Computed values

TM gives AgAuLi<sub>2</sub>S<sub>4</sub>Zr [#23] a V/N of 21.1 Å³ per atom. r2SCAN+rVV10 predicts that sodium octahydrotriborate [#59] has an electric field gradient V<sub>zz</sub> at Na of 0.133 ×10²¹ V/m², a Na quadrupolar asymmetry parameter η<sub>Q</sub> of 0.76, a Na NQCC (absolute value) of 0.335 MHz and a highest nuclear quadrupole resonance frequency of sodium of 0.183 MHz. r2SCAN predicts that Sr6MgAl2 [Immm] has a net spin moment of 0.09 Bohr magnetons per atom. r2SCAN predicts that the (100) Ge<sub>2</sub>HfNi surface [#31] (3.9 Å film) has a N(E) within ~0.2 eV of E<sub>F</sub> of 0.344 states/eV per atom. r2SCAN predicts that Al<sub>2</sub>C<sub>2</sub>TiV<sub>3</sub> [#156] has a density of states at the Fermi energy of 0.52 per eV per atom. r2SCAN predicts that an isolated Cu impurity in Sc<sub>2</sub>Te [#62] (remark: it replaces Te) has a solution energy referenced to the solute chemical potential at saturation of 0.14 eV and a misfit volume ΔV of -6.0 Å³ per solute atom. r2SCAN+rVV10 with HSE06 band edges gives a tetragonal TlInTe<sub>2</sub>(110)/tetragonal LuVO<sub>4</sub>(100) heterostructure a valence band offset (film relative to the substrate) of 3.93 eV and a conduction band offset (film relative to the substrate) of 0.42 eV. r2SCAN predicts that Co<sub>2</sub>PtTi [#123] (remark: doubtful) has a V/N of 12.9 Å³ per atom. r2SCAN predicts that AuBPd<sub>3</sub> [#38] has an imaginary dielectric function ε<sub>2</sub> (interband only) at 0.5 eV of 53, an imaginary dielectric function ε<sub>2</sub> (interband only) at 0.75 eV of 22, an imaginary dielectric function ε<sub>2</sub> (interband only) at 1 eV of 16, an imaginary dielectric function ε<sub>2</sub> (interband only) at 1.25 eV of 21, an imaginary dielectric function ε<sub>2</sub> (interband only) at 1.5 eV of 19 and an imaginary dielectric function ε<sub>2</sub> (interband only) at 2 eV of 13. r2SCAN+rVV10 predicts that La5IrSe4 [I4/mmm] has a compression modulus of 73 GPa. r2SCAN predicts that the (100) F<sub>4</sub>KPr surface [#62] (outermost layer a half-occupied layer of F, subsurface 2 F and F) has a specific surface energy of 0.61 J/m2. r2SCAN gives the (10-1) surface plane of BiKP2S6 [P2_1] (S termination above 2 S) a direction-averaged surface stress (tensile positive) of 0.0 N/m. r2SCAN+rVV10 predicts that FeY [#166] has a layer thickness z<sub>max</sub> − z<sub>min</sub> from atomic coordinates of 3.69 Å, a lattice strain on going from bulk to free-standing monolayer of -2.6 %, a d<sub>interlayer</sub> (bulk) of 6.64 Å and a nearest atom-pair distance across the interlayer gap of 3.79 Å. HSE06 predicts that the complex formed by substitutional Bi and interstitial O in germanium has a spin magnetic moment in the +1 charge state of 0 μB. rMS-RPBEl predicts that Ni<sub>5</sub>Pd<sub>3</sub> [#166] (remark: doubtful: it includes the strain energy of another functional's geometry) has a heat of formation of 0.04 eV per atom. HSE06 + SOC predicts that p-type carriers in Ca<sub>2</sub>N<sub>3</sub>P [#64] has a maximum S²σ/τ at 300 K of 12 ×10¹⁰ W/(m K² s), a maximum S²σ/τ at 600 K of 26 ×10¹⁰ W/(m K² s) and a maximum S²σ/τ at 900 K of 39 ×10¹⁰ W/(m K² s). r2SCAN gives CaCo<sub>4</sub>Ge<sub>4</sub>Y [#123] a plasma frequency of 3.20 eV, an RMS Fermi velocity of 4.00 ×10⁵ m/s, a product of resistivity and mean free path of 20.2 ×10⁻¹⁶ Ω m², a lowest Drude plasma frequency of 3.15 eV, a Drude plasma energy (maximum over directions) of 3.22 eV and a product of bulk resistivity and mean free path (ρ<sub>0λ</sub>) along the optimal axis of 19.8 ×10⁻¹⁶ Ω m². r2SCAN+rVV10 shifted to the HSE06 gap predicts that Ba3OSeS [P2_1/m] has a RI at 589 nm (along b) of 2.11, a n(589 nm) at 39° from the a axis of 2.12 and a 589 nm refractive index for polarization 50° off the c-axis of 2.19. HSE06 predicts that K4BaI6 [R-3c] has a theoretical direct gap E<sub>g</sub>^dir of 4.66 eV and a theoretical E<sub>gap</sub> with SO coupling of 4.42 eV. r2SCAN predicts that Sr3Mg2P4 [C2/m] has a C<sub>11</sub> of 115 GPa, a C<sub>12</sub> of 24.0 GPa, a C<sub>13</sub> of 20.0 GPa, a C<sub>22</sub> of 107 GPa, a C<sub>23</sub> of 35.0 GPa and a C<sub>33</sub> of 96.5 GPa. r2SCAN predicts that TaNb2Ge6 [C222] has a number of 5d electrons per tantalum atom in filled states of 4.2, a normalized first moment of the occupied Ta 5d projected density of states about E<sub>F</sub> of -2.80 eV, a number of 4d electrons per niobium atom in filled states of 4.5, a normalized first moment of the occupied Nb 4d projected density of states about E<sub>F</sub> of -2.70 eV, a number of 4s electrons per germanium atom in filled states of 1.3 and a normalized first moment of the occupied Ge 4s projected density of states about E<sub>F</sub> of -8.93 eV. r2SCAN+rVV10 predicts that AlCs<sub>6</sub>Sb<sub>3</sub> [#11] (at 300 K) has a cubic-to-harmonic force ratio in percent at classical thermal displacements of 25, a % of heat-carrying phonon scattering from 4ph processes of 13 and a tunnelling contribution as a percentage of thermal conductivity of 27. r2SCAN+rVV10 gives Cs3CdGe2Br9 [P-3m1] a minimum germanium–bromine bond distance d<sub>min</sub> of 2.74 Å, a minimum cadmium–bromine bond distance d<sub>min</sub> of 2.75 Å and a minimum cesium–bromine bond distance d<sub>min</sub> of 3.87 Å. r2SCAN gives C<sub>3</sub>Hf<sub>2</sub>Ta<sub>2</sub> [#160] (remark: doubtful: the average over energy may be far from the value at the Fermi level itself, and can even change the other way) a N(E) within ~0.4 eV of E<sub>F</sub> of 0.383 states/eV per atom. HSE06 gives MgSe<sub>4</sub>Tb<sub>2</sub> [#227] (remark: 4f levels left out) a theoretical direct gap E<sub>g</sub>^dir of 2.07 eV. r2SCAN+rVV10 shifted to the HSE06 gap predicts that Cs3Tm2BiTe6 [C2/m] has a n(589 nm, E ⊥ ab) of 2.81, a RI at 589 nm (along b) of 3.09 and a refractive index at 589 nm for light polarized along a of 3.10. r2SCAN gives a neutral Si vacancy in Ir<sub>3</sub>MgSi<sub>7</sub> [#167] (site 36f at 0.01 0.2 0.14, Si-rich) a formation energy before relaxation of 2.42 eV and a ΔM<sub>net</sub> of 0.0 μB. HSE06 predicts that Cl<sub>8</sub>Li<sub>2</sub>MnSr [#2] has a theoretical direct gap E<sub>g</sub>^dir of 1.75 eV. HSE06 gives Cu5O2(PO4)2 [P-1] a theoretical band gap of 3.41 eV. r2SCAN gives IrPtZn<sub>6</sub> [#25] a perceptual lightness L* of 80, a color coordinate a* of 2, a b* coordinate in CIELAB colour space of 7 and a chroma in the CIE L*a*b* colour space of 7. vdW-DF-cx gives HgF [I4/mmm] (at 0.5 GPa) a V/N of 17.6 Å³ per atom. Measurements on HgF (I4/mmm) at ambient pressure find a volume of 18.25 Å³/atom (diffraction). PBEsol gives the (110) Au<sub>5</sub>Pt<sub>4</sub> surface [#139] (18.1 Å film) an electron work function of 5.72 eV.